Simulation summary

r²SCAN+rVV10 gives CaGa2Te4 (space group I-4) a band gap pressure coefficient of -64.3 meV/GPa, a calculated change in band gap per unit volumetric strain of 1.28 eV, a calculated slope of the minimum direct gap vs. ln(V/V_0) of 4.43 eV and a bulk modulus −V(∂P/∂V) of 19.9 GPa.

r²SCAN+rVV10 predicts that Ca2AuBi (space group Fm-3m) has a bulk elastic modulus of 48 GPa.

GGA-PBEsol predicts that a neutral B vacancy (site 2 of 2) in La3B4 (space group Immm) (35-atom cell, B-rich) has a defect formation energy of 2.97 eV.

HSE predicts that CaCdZn2S4 (space group Amm2) (+0.75% [100] uniaxial strain) has a calculated VBM–CBM gap of 2.81 eV.

r²SCAN predicts that silicon hopping between interstitial positions in CdTe (zinc-blende, doubly positive) (remark: this method missed its lab check) has an E_mig for diffusion in three dimensions of 0.77 eV.

r²SCAN+U predicts that clinopyroxene CaCoSi2O6 (at a temperature of 600 K) has a single-grain lattice thermal conductivity κ_l (a axis, 100 nm grain) of 2.7 W/m-K, a b-axis lattice thermal conductivity of a single 100 nm grain of 2.4 W/m-K and a c-axis lattice thermal conductivity of a single 100 nm grain of 4.7 W/m-K.

r²SCAN predicts that La3Cu2In9 (space group Immm) has a width of the hyperbolic frequency range of 0.00 eV and an average interband contribution to Im(ε) in the 800–2500 nm range of 40.

HSE gives chalcopyrite AgAlSe2 (space group I-42d) a lattice constant a of 6.012 Å and a length of lattice vector c of 10.98 Å. Experiment gives it a = 5.968, c = 10.77 Å (chalcopyrite, 298 K).

GGA-PBEsol predicts that NiPt (space group Pm-3m) (same cell size and shape as NiAl) has a total magnetic moment per atom of 0.00 μB per atom. As measured, unstrained Ni0.5Pt0.5 (alloy, Fm-3m) has a saturation moment per atom of 0.22 μB (average moment per atom).

r²SCAN predicts that δ-Mg(BH4)2 has a ΔE_hull of 31 meV per atom, a cohesive energy of 3.20 eV/atom and a ρ of 0.95 g/cm3. In the lab, it shows a density of 0.987 g/cm³ (δ).

r²SCAN gives ScRh6SiAs3 (space group P-6m2) an ω_p of 2.94 eV, a Fermi-surface rms average of v_F of 3.11 ×10⁵ m/s, a λ × ρ_0 of 18.7 ×10⁻¹⁶ Ω m², an ω_p,min of 2.75 eV, an ω_p,max of 3.03 eV and a figure of merit ρλ along the optimal transport axis of 17.8 ×10⁻¹⁶ Ω m².

r²SCAN gives V5Mo6Mn (space group Immm) a d_NN(Mo–Mn) of 2.62 Å and a d_NN(V–Mo) of 2.62 Å.

PET-OMat-S+D3(BJ) (machine-learned potential) predicts that stibnite Sb2S3 has a formation energy of -0.39 eV/atom. Experiment gives Sb2S3 (Pnma) a formation enthalpy of -36 kcal/mol (298 K).

r²SCAN predicts that CsRbTl2F4 (space group P2/m) has a CBM effective mass of 0.49 m_0.

r²SCAN+rVV10 predicts that Ba3ScP3 (space group Pnma) has an average Bader volume per Ba atom of 29.1 Å³, an average Bader volume per Sc atom of 12.7 Å³ and an average Bader volume per P atom of 40.3 Å³.

r²SCAN with HSE06 band edges predicts that interstitial Bi in rhombohedral AgBiSe2 (space group R-3m) (remark: further charges may be stable) has a trap level E_t − E_v (3+/2+) of 0.72 eV, a trap depth E_c − E_t (3+/2+) of 0.01 eV, a trap level E_t − E_v (2+/+) of 0.72 eV, a trap depth E_c − E_t (2+/+) of 0.00 eV, a trap level E_t − E_v (+/0) of 0.72 eV and a trap depth E_c − E_t (+/0) of 0.00 eV.

r²SCAN+rVV10 shifted to the HSE06 gap gives K3NaPa2Se6 (space group C2/m) a refractive index n for 589 nm light polarised at 16° to the c axis of 2.17, a real part of the refractive index at 589 nm with the electric field 19° off the b axis of 2.36 and a refractive index at 589 nm for light polarized at 38° to a of 2.43.

r²SCAN+rVV10 gives TiAl(101) in contact with WO3(−101) (remark: this method failed its lab check) a work of separation of 1.74 J/m2, a min(W_sep, 2γ_metal) of 1.74 J/m2 and an angle of contact of 99 deg.

r²SCAN predicts that Fe8Ni2Ge (space group C2/m) has a total magnetic moment per atom of 2.10 μB per atom.

r²SCAN+rVV10 predicts that non-crystalline Hf-Si-Al-O (cation ratio Hf:Si:Al = 59:30:11) (remark: a learned potential made the glass) has a mass density of 6.44 g/cm3.

revPBE+D3 predicts that SmPd2Al3 (space group P6/mmm) has a longitudinal sound speed of 5.55 km/s, a transverse speed of sound of 3.16 km/s and a Debye temperature θ_D of 405 K.

GGA-PBEsol gives Sr2Zn3Al (space group P-6m2) (remark: without LO-TO splitting) a highest-frequency Γ mode without LO–TO splitting of 245 cm-1.

r²SCAN gives Hf6MnIr5 (space group Immm) a V/N of 17.2 Å³/atom.

r²SCAN+rVV10 gives LiTl2SnBr5 (space group Cmc21) a Tl 6s orbital occupancy per atom of 2.0, a band center ε_6s − E_VBM of occupied Tl states of -3.61 eV, a Tl 6p orbital occupancy per atom of 0.8, a Sn 5s orbital occupancy per atom of 1.9, a band center ε_5s − E_VBM of occupied Sn states of -4.94 eV and a Sn 5p orbital occupancy per atom of 1.5.

r²SCAN gives the MgVMo3N6(11-24) surface (space group P-6c2) a workfunction of 3.92 eV.

HSE predicts that LuCu4Sc3O4Se4 (space group P4mm) has a calculated VBM–CBM gap of 2.30 eV.

r²SCAN gives SrIn2Sn2 (space group P-3m1) a C11 of 67.2 GPa, a C12 of 35.8 GPa, a C13 of 21.9 GPa, a C33 of 55.0 GPa, a C44 of 2.2 GPa and a C14 of -3.1 GPa.

r²SCAN predicts that Mg2Sc6O (space group Fm-3m) (at 3 GPa) has a lattice constant a of 8.969 Å, a ρ of 3.078 g/cm3, an average nearest-neighbor distance of 2.422 Å, a shortest Mg–neighbor distance in the first coordination shell of 3.171 Å, a d_max from Mg to its first coordination shell of 3.171 Å and a ΔV/V of -4.141 %.

r²SCAN+rVV10 gives CuPd(110) in contact with AlF3(11−20) an interfacial separation of 2.66 Å.

GGA-PBEsol gives Rh2O3(II)-type In2O3 (-1.5% [010] uniaxial strain) (remark: doubtful) a static ε_r of 14.7.

r²SCAN predicts that La3Y (space group Cmmm) has a ħω_p (intraband, unscreened) of 3.67 eV, a lowest of the three principal unscreened plasma energies of 3.42 eV, a first (lowest) plasmon energy of 9.87 eV, a localized surface plasmon resonance quality factor −ε_1/ε_2 at 633 nm of 0.61, a percentage of solar radiation absorbed by an opaque slab of 28 % and a visible light transmittance of a 10 nm film of 21 %.

r²SCAN predicts that Sr2Au3Ga4Sb (space group P-4m2) has a calculated VBM–CBM gap of 0.00 eV.